Calculated properties

NaICl4 (I4/mcm)
functional: HSE06
calculated band gap: 3.18 eV

CuPt (P-6m2)
functional: PBEsol
bulk modulus B_0: 227 GPa

3R-CuScO2
functional: BLYP
shear modulus (VRH average): 45.34 GPa
E_Hill: 121.3 GPa
elastic modulus C11: 192.7 GPa
elastic modulus C12: 59.67 GPa
elastic modulus C13: 82.15 GPa

C40 TaSi2
functional: r2SCAN+rVV10
calculated band gap: 0.00 eV
observed: band gap = 0 eV (a metal, no gap)